{"formula": "Cu2HgSnS4", "sg": "I-42m", "case": "Pt substituting for Cu, 1 in 10", "xc": "r2SCAN", "remark": "doubtful: the cells may differ in a second way, such as a distortion that only some of them made, so their differences needn't come from the stated change", "⟨d⟩ from the doped site to its 4 NNs [Å]": 2.534}
{"formula": "Sc2TbLi3Se6", "sg": "C2/m", "xc": "r2SCAN", "mean Bader atomic volume of lithium [Å3]": 4.0, "mean Bader atomic volume of terbium [Å3]": 16.3, "mean Bader atomic volume of scandium [Å3]": 10.8, "mean Bader atomic volume of selenium [Å3]": 34.8}
{"formula": "Mn3LiRb4Br12", "sg": "Im-3m", "xc": "HSE06", "max. abs. magnetic moment per Mn atom (within atomic spheres) [μB]": 4.39}
{"formula": "Sr4AlGe3", "sg": "Pmm2", "xc": "r2SCAN", "Drude plasma energy ħΩ_p [eV]": 2.18, "vF,rms [×10⁵ m/s]": 4.55, "resistivity–mean free path product (ρλ) [×10⁻¹⁶ Ω m²]": 50.7, "lowest plasma frequency ωp [eV]": 0.46, "maximum Drude plasma frequency [eV]": 2.94, "resistivity × MFP along the best axis [×10⁻¹⁶ Ω m²]": 27.2}
{"formula": "C13H10ClNO", "sg": "P-1", "xc": "r2SCAN+rVV10", "first-neighbor distance r(H–N) [Å]": 1.02, "first-neighbor distance r(C–H) [Å]": 1.08, "first-neighbor distance r(C–O) [Å]": 1.23, "nearest-neighbour C–C distance [Å]": 1.39, "first-neighbor distance r(C–Cl) [Å]": 1.74}
{"formula": "YGdO2S", "sg": "P3m1", "xc": "r2SCAN", "energy above the hull (EAH) [meV atom⁻¹]": 2, "cohesive energy per atom [eV per atom]": 6.82, "volumetric mass density [g/cm³]": 6.13}
{"formula": "α-quartz silica", "case": "Zr_Si–V_O center", "xc": "HSE06", "remark": "Zr_Si–v_O(+2) may not be converged", "metastable (+2/+1) defect level above the top of the valence band [eV]": 3.90, "metastable (+2/+1) defect level below the bottom of the conduction band [eV]": 3.88}
{"formula": "NaBrF6", "sg": "R-3m", "xc": "rSCAN", "remark": "doubtful", "hole effective mass (harmonic mean over directions) [m_e]": 4.329}
{"formula": "MnSr2O2Cl2", "sg": "I4/mmm", "case": "+1.6% uniaxial strain along [001]", "xc": "PET-OMat-S (machine-learned potential)", "lowest optical phonon frequency at Γ (imaginary shown as negative) [cm-1]": 79.81}
{"formula": "MgBa2Te3", "sg": "Pnma", "xc": "HSE06", "calculated band gap [eV]": 2.24}
{"formula": "NaCuUS3", "sg": "Cmcm", "xc": "HSE06", "calculated minimum direct band gap [eV]": 2.30}
{"formula": "SiB6CP6", "sg": "R3m", "xc": "r2SCAN+rVV10", "total magnetic moment per atom [μB per atom]": 0.00}
{"formula": "ZnFrI3", "sg": "Cmc21", "case": "at 300 K", "xc": "r2SCAN+rVV10", "wavenumber below which modes carry 50% of the heat in a polycrystal with 100 nm grains [cm-1]": 20, "wavenumber below which modes carry 90% of the heat in a polycrystal with 100 nm grains [cm-1]": 73}
{"formula": "Sn3As2S6", "sg": "P-3", "xc": "PBEsol", "volume per atom [A^3/atom]": 24.6}
{"formula": "ZnIrFe", "sg": "Cmcm", "xc": "r2SCAN", "zz component of the Fe electric-field-gradient tensor in its principal axis system [×10²¹ V/m²]": 2.63, "asymmetry parameter η of the Fe EFG tensor": 1, "zz component of the Zn electric-field-gradient tensor in its principal axis system [×10²¹ V/m²]": -5.27, "asymmetry parameter η of the Zn EFG tensor": 0.97, "magnitude of CQ(Zn) [MHz]": 15.5, "highest pure quadrupole resonance frequency of zinc [MHz]": 4.13}
{"formula": "AuGeSb", "sg": "F-43m", "case": "+3% uniaxial strain along [110]", "xc": "r2SCAN-L", "power reflection coefficient at 589 nm [%]": 69.00, "n(589 nm)": 2.711, "absorption index k at 589 nm": 4.605, "n(193 nm)": 0.736, "absorption index k at 193 nm": 2.205}
{"formula": "Sr2P2S6", "sg": "P21/c", "case": "at 600 K", "xc": "r2SCAN", "Λ_median of heat-carrying phonons [nm]": 17, "median group velocity of heat-carrying phonons [km/s]": 2.4, "τ_median of heat-conducting phonons [ps]": 5.6}
{"formula": "Y3ScS6", "sg": "P21/m", "xc": "r2SCAN with spin–orbit coupling", "Seebeck coefficient α (undoped, direction of maximum σ, T = 600 K) [uV/K]": 693, "Seebeck coefficient α (undoped, direction of maximum σ, T = 900 K) [uV/K]": -438, "S (undoped, second-best conducting axis, 600 K) [uV/K]": -642, "S (undoped, second-best conducting axis, 900 K) [uV/K]": 398, "undoped Seebeck coefficient along the third-best conducting direction at 900 K [uV/K]": 131}
{"formula": "magnesium selenite", "sg": "Pnma", "xc": "r2SCAN shifted to the HSE06 gap", "E_onset (direct absorption, α = 1/μm) [eV]": 6.40, "calculated blueshift of the absorption onset from the bandgap [eV]": 0.16, "E_onset (direct absorption, α = 10/μm) [eV]": 6.49, "coefficient of direct absorption for 589 nm light [per μm]": 0.00, "photovoltaic efficiency limit of a 0.5 μm film from direct optical transitions [%]": 0.0}
{"formula": "AlNH3PO4", "sg": "P3", "xc": "r2SCAN+D4", "volumetric mass density [g/cm³]": 2.01, "formation energy with respect to competing phases [meV atom⁻¹]": 30}
{"formula": "Sn11Ba3", "sg": "Immm", "xc": "r2SCAN", "⟨q_Bader⟩(Ba) [e]": 1.26, "⟨q_Bader⟩(Sn) [e]": -0.34}
{"formula": "PtHf", "sg": "Pmma", "xc": "PBEsol", "volume per atom [A^3/atom]": 17.7, "experiment": "PtHf (Pm-3m): volume 16.85 Å³/atom (diffraction)"}
{"formula": "AuLaSrO3", "sg": "Cmcm", "case": "hole transport", "xc": "HSE06 with spin–orbit coupling", "300 K Seebeck coefficient when doped to 1e+18 carriers per cubic centimeter [uV/K]": 649, "300 K Seebeck coefficient when doped to 1e+19 carriers per cubic centimeter [uV/K]": 451, "300 K Seebeck coefficient when doped to 1e+20 carriers per cubic centimeter [uV/K]": 261, "300 K Seebeck coefficient when doped to 1e+21 carriers per cubic centimeter [uV/K]": 106}
{"formula": "wurtzite-stannite SnHgAg2Se4", "xc": "r2SCAN+rVV10", "remark": "may be too low, without LO-TO splitting", "largest phonon frequency in the Brillouin zone [cm-1]": 244}